Calculated properties

We ran HSE06 on the (001) surface of Mo5Al3 [I4/mcm] (4.4 Å film) and found that its work function is 4.12 eV.
We ran r2SCAN on TiFe6Al6 [Immm] and found that its volume is 13.4 Å³/atom.
We ran r2SCAN on Zr3O3N2 [Cmcm] and found that its isochoric specific heat at 298 K is 0.428 J/(g K).
We ran PBEsol on a neutral vacancy on the Al sublattice (VAl) (site 2 of 3) in PtNi5Al6 [P4/mmm] (48-atom cell, from the pure elements) and found that its formation energy is 1.95 eV.
We ran r2SCAN on Ni3AuZn2 [P4/mmm] and found that its states at the Fermi level per eV per atom of its element (Ni 3d) is 0.50, its states at the Fermi level per eV per atom of its element (Au 5d) is 0.12 and its states at the Fermi level per eV per atom of its element (Zn 3d) is 0.010.
We ran r2SCAN on Nb2Rh3In [P4/mmm] and found that its bulk modulus is 209 GPa.
When Ba3Bi2F [Cmcm] is calculated with r2SCAN+rVV10, the shear modulus is 18.4 GPa, the Young's modulus is 46.6 GPa, the Poisson ratio is 0.27, the density is 6.60 g/cm³ and the hydrostatic bulk modulus is 33.8 GPa.
We ran r2SCAN+rVV10 shifted to the HSE06 gap on C10H6N4O4S2 [P21/c] and found that its computed onset above band gap is 0.00 eV, its onset of direct absorption at 10 per μm is 2.19 eV, its direct absorption at 589 nm is 2.2 per μm and its efficiency of an ideal solar cell 0.5 μm thick by direct absorption is 20.4 %.
When CeCdTl [P6_3/mmc] is calculated with r2SCAN, the elastic constant (C11) is 119 GPa, the elastic constant (C12) is 31.3 GPa, the elastic constant (C13) is 34.1 GPa, the elastic constant (C33) is 60.7 GPa and the elastic constant (C44) is 36.6 GPa.
When BaNiO3 [P63mc] (+2.25% biaxial strain in the (0001) plane) is calculated with PET-MAD-S 1.6 (machine-learned potential) (remark: doubtful), the volume is 13.8 Å³/atom. Experiment gives unstrained BaNiO3 (P63mc) a volume of 13.20 Å³/atom (diffraction).
We ran r2SCAN+rVV10 on hexagonal BN(0001) covered by LaMg(100) (remark: this method failed a lab check: work of separation) and found that its work of separation is 0.49 J/m².
When AlB2-type vanadium diboride is calculated with RPBE, the bulk modulus is 272 GPa. In the lab, it shows a bulk modulus of 262 GPa (high-pressure X-ray diffraction).